Calculated properties

YZr4N4 (space group I4/m, No. 87) by r2SCAN => nearest neighbours (Zr–N) 2.21 Å, nearest neighbours (Y–N) 2.41 Å
tetragonal YSi2(001)/cubic Au(100), lattice match 3 by r2SCAN+rVV10 => work of separation 3.05 J/m², shortest distance across 2.44 Å, contact potential -0.548 eV
Mg6SeS5 (space group C2/m, No. 12), for T = 600 K by r2SCAN => frequency below which heat is carried in 100 nm grains (50%) 93 cm-1, frequency below which heat is carried in 100 nm grains (90%) 251 cm-1
V3P (space group I-4, No. 82) by r2SCAN => volume 12.7 Å³ per atom
Ba2BiOsO6 (space group R-3) by HSE06 => calculated band gap 2.30 eV
ordered SnSe0.75S0.25 (space group Pm, No. 6) by r2SCAN => r2SCAN gap without the coupling 0.86 eV [lab value: SnSe0.75S0.25 (alloy, Pnma): band gap 0.99 eV (77 K)]
a-Nd0.9Sc0.1O1.5 in contact with GaN by dielectric-dependent PBE0 (remark: a learned potential made the glass; 4f levels left out) => calculated insulator gap 5.150 eV
TlGaCl5 (space group P-1, No. 2) by r2SCAN+rVV10 => nearest neighbours (Ga–Cl) 2.15 Å, nearest neighbours (Tl–Cl) 2.35 Å